Computed values

CuGaTeS [Cc], -1% equibiaxial strain in (001) / HSE06 / calculated direct band gap 1.748 eV / E_strain 1.195 meV atom⁻¹ / average in-plane normal stress (+ tensile, − compressive) -0.817 GPa
InAlP2 [R3m], (11-20) biaxial strain, ε∥ = +3%, ε⊥ = 0 / HSE06 / calculated direct band gap 1.732 eV [observed: Al0.5In0.5P (alloy, F-43m): smallest direct gap = 2.69 eV (film, 5 K)]
InGa2AlSb4 [P-42m] / HSEsol / calculated direct band gap 0.841 eV / harmonic mean of the directional hole effective masses 0.140 m0
GeSi6C7 [Imm2] / GW (G0W0 from PBEsol) / calculated direct band gap 2.047 eV